First-principles data

r2SCAN predicts that PdSrSi [P2_13, cubic] has a plasma frequency of 2.6 eV, a root-mean-square Fermi velocity of 0.54 ×10⁶ m/s, a ħω_ln of 16 meV, a λ-weighted rms phonon frequency √⟨ω²⟩ of 23 meV, a λ⟨(ħω)²⟩ of 88 meV² and a median phonon energy weighted by α²F(ω)/ω of 16 meV.
r2SCAN predicts that SnRhPr [P-62m, hexagonal] has a cell volume per atom of 22.6 Å^3/atom.
r2SCAN predicts that AgCo3Sc4 [P4/mmm, tetragonal] has an Ag-site Vzz of -6.74 ×10²¹ V/m² and an EFG asymmetry (Ag) of 0.00.
r2SCAN with HSE06 band edges predicts that substitutional thulium on the cadmium site in Cd3MgO4 [P-43m, cubic] (growth conditions most conducive to defect formation) has a formation energy (charge +1, Fermi level at VBM) of -1.89 eV and a formation energy (charge 0, Fermi level at VBM) of -0.09 eV.
HSE06 gives W [Ibam, orthorhombic] a cell volume per atom of 16.2 Å^3/atom. Experiment gives W (Im-3m) a volume of 15.85 Å³/atom (diffraction).
r2SCAN gives NiScGe3 [Cmmm, orthorhombic] a maximum ρλ over the transport axes of 53.0 ×10⁻¹⁶ Ω m².
r2SCAN+rVV10 with HSE06 band edges gives substitutional nitrogen on the sulfur site in ZrKCsS3 [C2/c, monoclinic] (8f (0.22, 0.04, 0.5), growth conditions giving the lowest defect formation energy) a formation energy (charge +3, Fermi level at VBM) of 0.51 eV, a formation energy (charge +2, Fermi level at VBM) of 0.74 eV, a formation energy (charge +1, Fermi level at VBM) of 0.99 eV, a formation energy (charge 0, Fermi level at VBM) of 1.86 eV and a formation energy (charge -1, Fermi level at VBM) of 2.85 eV.
r2SCAN gives xenotime-type LuAsO4 (T = 300 K) a frequency below which phonons contribute 50% of κL in 100 nm grains of 80 1/cm and a frequency below which phonons contribute 90% of κL in 100 nm grains of 227 1/cm.
r2SCAN+rVV10 predicts that RhTlNa2Cl6 [R3, rhombohedral] has a hole effective mass in the ab plane of 2.9 m_e and a hole mass parallel to the c-axis of 2.6 m_e.
r2SCAN gives Sn2RhSc [Cmcm, orthorhombic] a Rh–Sn nearest-neighbor distance of 2.71 Å and a Sc–Rh nearest-neighbor distance of 2.81 Å.
r2SCAN gives CaLa2F8 [C2/m] an elastic tensor component C44 of 59.7 GPa, an elastic tensor component C55 of 38.9 GPa, an elastic tensor component C66 of 39.4 GPa, an elastic tensor component C15 of -25.0 GPa, an elastic tensor component C25 of 7.2 GPa and an elastic tensor component C35 of 5.2 GPa.
r2SCAN with HSE06 band edges gives a barium monovacancy in ScBa2SbO6 [Fm-3m, cubic] (remark: further charges may be stable) a ZPL of the conduction-band-to-defect transition (initial charge state -1) of 4.59 eV, a relaxation energy for electron capture in charge state -1 of 0.90 eV, an average phonon energy for electron capture in charge state -1 of 55 meV, a lower-bound estimate of the Huang–Rhys parameter S for electron trapping in charge state -1 of 16.4, a classical ΔEb for nonradiative electron capture at charge -1 of 3.79 eV and a PL peak position for radiative electron capture by the -1 charge state of 3.69 eV.
B3PW91 predicts that Ti2BaO5 [Pnma, orthorhombic] has a computed VBM–CBM gap of 4.72 eV. Experimentally, Ti2BaO5 (C2) has an optical gap of 3.4 eV (roughly, at an unstated temperature, from the optical absorption edge, on a single crystal).
r2SCAN gives CuNi9V2 [P4/mmm, tetragonal] a N_3d(EF) of V in states/(eV·V atom) of 0.35, a N_3d(EF) of Ni in states/(eV·Ni atom) of 0.51 and a N_3d(EF) of Cu in states/(eV·Cu atom) of 0.31.
evGW0@r2SCAN predicts that LiNCO [Cmcm, orthorhombic] has a computed VBM–CBM gap of 8.13 eV.
r2SCAN gives γ2-Mn5Al8 [R3m] (at 300 K) a median phonon MFP for thermal transport of 36 nm, a median vg of heat-carrying phonons of 3.7 km s⁻¹ and a median τ of heat-carrying phonons of 8.5 ps.
HSE06, of the electrons alone, at long wavelengths gives B1 MgTe an optical anisotropy Δn of 0.000 and an optical refractive index of 2.773.
r2SCAN gives Ga3Ag4MgCa2 [P-4m2, tetragonal] an ωp of 5.78 eV, an rms Fermi velocity ⟨v_F²⟩^(1/2) of 7.40 ×10⁵ m/s, a product of electrical resistivity ρ and carrier mean free path λ of 11.4 ×10⁻¹⁶ Ω m², a lowest Drude plasma frequency of 5.31 eV, a plasma frequency along the direction where it is highest of 6.00 eV and a resistivity–mean free path product along the best axis of 10.4 ×10⁻¹⁶ Ω m².
r2SCAN predicts that TiK2HF7 [P2_1/m, monoclinic] has an energy above the ground-state hull of 0.0 meV atom⁻¹, an E_coh per atom of 4.55 eV per atom and a mass density of 2.71 g/cm³.
TASK predicts that Ti2VSi3C6 [P3m1, trigonal] (4 GPa) has a computed VBM–CBM gap of 0.00 eV.
r2SCAN+SOC gives electrons in Mo2TiSe4S2 [P3m1, trigonal] (remark: The undoped crystal's own electrons and holes change the coefficient by 10 μV/K or more up to 10²¹ per cm³ at 300 K, up to 10²¹ at 600 K and up to 10²¹ at 900 K, and the second set's often at heavier doping and lower temperature too. Those values, of which some even have their sign reversed, hang on the overlap, and on giving electrons and holes the same relaxation time. r2SCAN can close a real gap. HSE06 gives these bands a gap of 0.05 eV) a Seebeck coefficient at 600 K and a carrier concentration of 1e+21 cm⁻³ of -62 μV K⁻¹.
HSE06 gives an indium antisite on the germanium site in InAgGeTe4 [I-4, tetragonal] an acceptor ionization energy (0/-) of 0.03 eV and a (0/-) level's depth below the conduction band minimum of 1.32 eV.
r2SCAN+rVV10 predicts that Mo2Te3 [P6_3/mcm, hexagonal] has a cell volume per atom of 25.0 Å^3/atom.
r2SCAN+rVV10 gives Ag2SiS3 [Cmc2_1, orthorhombic] a shear modulus of 14 GPa and a Young modulus of 38 GPa.
r2SCAN predicts that LaYIr2Al [Imm2] has a shear modulus of 36.6 GPa, a Young modulus of 99.3 GPa, a Poisson's ratio ν of 0.36, a mass density of 9.98 g/cm³, a B of 115 GPa and a universal elastic anisotropy index of 0.90.
SOGGA11 gives SrLiAs [P6_3/mmc, hexagonal] a frequency of the lowest Γ-point optical mode (negative values denote imaginary frequencies) of -176.4 1/cm, an onset energy of strong light absorption (abs. coeff. 10/μm) of 2.368 eV, a reflectance at 589 nm of 33.69 %, an index of refraction at 589 nm of 3.752, an extinction coefficient κ (λ = 589 nm) of 0.222 and an index of refraction at 193 nm of 1.193.
r2SCAN predicts that YLi5O4 [P2/m, monoclinic] has a m*h (4° off [101]) of 0.67 m_e, a m*h (6° off [10−1]) of 5.3 m_e and a hole effective mass along the b axis of 14 m_e.
r2SCAN gives Al6AgPd5 [P2/m, monoclinic] an unscreened intraband plasma energy of 7.53 eV, a lowest principal unscreened plasma frequency of 7.31 eV, a lowest plasmon excitation energy of 2.17 eV, a transparency window width above the plasmon energy of 0.00 eV, a plasmonic quality factor −ε1/ε2 at 633 nm of 3.5 and an opaque-surface solar absorptance α_sol of 27 %.
r2SCAN gives PtCa2Ba [Cmcm, orthorhombic] a Ba-site Vzz of -5.75 ×10²¹ V/m², an EFG asymmetry (Ba) of 0.55, a magnitude of e²qQ/h at the Ba site of 32.8 MHz, a highest NQR transition frequency for Ba of 17.2 MHz, a Ca-site Vzz of 1.10 ×10²¹ V/m² and an EFG asymmetry (Ca) of 0.25.
HSE06 gives substitutional calcium on the yttrium site complexed with substitutional germanium on the yttrium site in bixbyite Y2O3 an E_bind for Ca_Y× + Ge_Y• -> (Ca_Y-Ge_Y)• (positive means attraction) of 0.78 eV, an E_bind for Ca_Y′ + Ge_Y• -> (Ca_Y-Ge_Y)× (positive means attraction) of 0.42 eV and an E_bind for Ca_Y′ + Ge_Y′ -> (Ca_Y-Ge_Y)′′ (positive means attraction) of -0.18 eV.
r2SCAN gives the (0001) surface of Ni2Ga2Al [P-3m1] (no spin) a surface formation energy of 1.62 J/m^2.
r2SCAN+U gives MnCoYBaO5 [Cm, monoclinic] an average Bader volume per Ba atom of 21.9 Å3, an average Bader volume per Y atom of 12.0 Å3, an average Bader volume per Co atom of 9.4 Å3, an average Bader volume per Mn atom of 9.2 Å3 and an average Bader volume per O atom of 12.6 Å3.